Calculated properties

Ca₅MgSe₆ in C2/m, monoclinic (for T = 600 K) was studied in r2SCAN+rVV10, where its lattice thermal conductivity κL in the a direction equals 3.3 W/m-K, its lattice contribution to the b-axis thermal conductivity equals 3.2 W/m-K and its LTC along the c-axis equals 3.2 W/m-K.

Sr₂YCu₂CoO₇ in Ima2, orthorhombic was studied in r2SCAN+U (remark: One compound that might be among its lowest competing phases, Cu3Co21O32 (from the Materials Project, space group R3m, with 56 atoms in its primitive cell), went uncalculated, so the energy above the hull may be too low), where its convex hull distance ΔE_hull equals 9 meV atom⁻¹.

Ba₂CdBr₆ in P2₁/c, monoclinic (for T = 300 K) was studied in r2SCAN+rVV10, where its median free path of the heat carriers equals 17 nm, its median vg of heat-carrying phonons equals 1.4 km/s and its thermal-conductivity-weighted median phonon lifetime equals 11 ps.

SrCeV2O8 in I-4m2 was studied in r2SCAN shifted to the HSE06 gap, where its energy at which direct absorption first reaches 1 per micrometre equals 3.08 eV, its calculated absorption threshold measured from the band-gap energy equals 0.02 eV, its energy at which direct absorption first reaches 10 per micrometre equals 3.16 eV, its direct-transition absorption coefficient α(589 nm) equals 0.00 per μm and its ideal solar conversion efficiency of a 0.5 micron thick PV cell without phonon-assisted absorption equals 3.6 %.

La₅Zn₄In in P4/mmm, tetragonal was studied in DFT-r2SCAN, where its number of electrons in occupied 5d states per La atom equals 2.6, its lanthanum 5d band centre (filled states only, Fermi level at zero) equals -1.55 eV, its number of electrons in occupied 4f states per La atom equals 0.1, its lanthanum 4f band centre (filled states only, Fermi level at zero) equals -0.92 eV, its number of electrons in occupied 3d states per Zn atom equals 9.9 and its zinc 3d band centre (filled states only, Fermi level at zero) equals -7.16 eV.

Within r2SCAN with HSE06 band edges, O vacancy in CaCrO4 in I41/amd (in the growth that favours it most) (remark: further charges may be stable) is found to have a formation energy (charge 0, Fermi level at VBM) of 2.51 eV.

1L-PbFI/1L-WTe₂ was studied in r2SCAN+rVV10, where its E_bind equals 12.83 meV/Å^2 and its interlayer distance d equals 3.876 Å.

Within r2SCAN+rVV10, Rb2Ag2PuSe4 in C2/m is found to have a main component Vzz of the EFG tensor at Rb of -2.24 ×10²¹ V/m², an asymmetry parameter of the electric field gradient at Rb of 0.04, a magnitude of CQ(Rb) of 7.24 MHz, a position of the highest-frequency peak in the rubidium NQR spectrum of 3.62 MHz, a main component Vzz of the EFG tensor at Ag of 0.86 ×10²¹ V/m² and an asymmetry parameter of the electric field gradient at Ag of 0.83.

Pm-3m K3OI(100) on Fm-3m LiCl(100) was studied in r2SCAN+rVV10 with HSE06 band edges, where its barrier height for holes going from K₃OI to LiCl equals 1.83 eV and its barrier height for electrons going from LiCl to K₃OI equals -3.71 eV.

Within PBEsol with the coupling to phonons, La₆YCd in R32, rhombohedral (remark: relaxed again into space group Fm-3m) is found to have an electronic specific heat coefficient γ of 43.96 mJ/(mol K²).

MgInGa₄S₈ in F4̄3m, cubic was studied in DFT-PBEsol, where its D(E) averaged from about 0.4 eV below to about 0.4 eV above EF equals 0.182 states/eV per atom, its Hill-averaged shear modulus GH equals 16.27 GPa, its Young's modulus (Voigt–Reuss–Hill average) equals 45.54 GPa, its C11 equals 81.37 GPa, its C12 equals 72.24 GPa and its C44 equals 35.28 GPa.

ZrRhAs in F4̄3m, cubic was studied in DFT-r2SCAN, where its bulk elastic modulus equals 160 GPa.

Within r2SCAN0, Li2TiGeO5 in P4/nmm is found to have a calculated direct band gap of 7.08 eV.

Within DFT-r2SCAN, Ni7As in Fm-3m is found to have a magnetization M of 0.5 μ_B/atom.

Within DFT-HSE06, a substitutional W impurity at the Hf site in Al₂HfO₅ glass (remark: this method missed its lab check; a learned potential made the glass) is found to have a standard deviation over sites of the vertical charge transition level above the VBM, charge +2 to +1 of 0.44 eV, a standard deviation over sites of the vertical charge transition level above the VBM, charge +1 to +2 of 0.33 eV, a standard deviation over sites of the vertical charge transition level above the VBM, charge +1 to 0 of 0.08 eV, a standard deviation over sites of the vertical charge transition level above the VBM, charge 0 to +1 of 0.27 eV, a standard deviation over sites of the vertical charge transition level above the VBM, charge 0 to -1 of 0.34 eV and a standard deviation over sites of the vertical charge transition level above the VBM, charge -1 to 0 of 0.27 eV.

Within DFT-r2SCAN, LaVO₄ in I4₁/a, tetragonal is found to have a bulk elastic modulus of 135 GPa. In experiments on LaVO4 (P21/c), the bulk modulus is 99 GPa (equation of state).

Within r2SCAN with HSE06 band edges, a substitutional Be impurity at the B site in cubic BP is found to have a number of unpaired electrons (q = 0) of 1 and a number of unpaired electrons (q = -1) of 0.00.

A substitutional Mg impurity at the Nb site in Cr3Si-type Nb₃Al (1 of 24 replaced) was studied in r2SCAN+rVV10, where its D(E) averaged from about 0.4 eV below to about 0.4 eV above EF equals 0.979 states/eV per atom.

Within rev-vdW-DF2, Sn₄S₆TeSe in Pm, monoclinic is found to have an E_f of -0.3 eV/atom.

Within DFT-r2SCAN, CaRh₂PdC in P4/mmm, tetragonal is found to have an ε2 at 0.5 eV excluding the intraband (Drude) term of 17, an ε2 at 0.75 eV excluding the intraband (Drude) term of 34, an ε2 at 1 eV excluding the intraband (Drude) term of 29, an ε2 at 1.25 eV excluding the intraband (Drude) term of 28, an ε2 at 1.5 eV excluding the intraband (Drude) term of 25 and an ε2 at 2 eV excluding the intraband (Drude) term of 21.

Ag₉Li in P4/m, tetragonal was studied in DFT-r2SCAN, where its D(E) averaged from about 0.2 eV below to about 0.2 eV above EF equals 0.268 states/eV per atom.

ScIrGa₂ in Cmcm, orthorhombic (under uniaxial strain of +3% in the [010] direction) was studied in PET-OMat-S (machine-learned potential), where its strain-induced change in total energy equals 5.518 meV atom⁻¹ and its uniaxial stress σ (positive in tension) equals 3.434 GPa.

Within DFT-r2SCAN, Sc₂Ir₂O₇ in Fd3̄m, cubic is found to have a number of electrons in occupied 3d states per Sc atom of 1.1, a scandium 3d band centre (filled states only, Fermi level at zero) of -4.38 eV, a number of electrons in occupied 5d states per Ir atom of 6.7, an iridium 5d band centre (filled states only, Fermi level at zero) of -3.29 eV, a number of electrons in occupied 2p states per O atom of 4.9 and an oxygen 2p band centre (filled states only, Fermi level at zero) of -4.57 eV.

Ca on Rb's site in RbOH·H2O in Cmc21 (in the growth that favours it most) was studied in r2SCAN with HSE06 band edges, where its formation energy with the Fermi level at midgap equals 0.88 eV.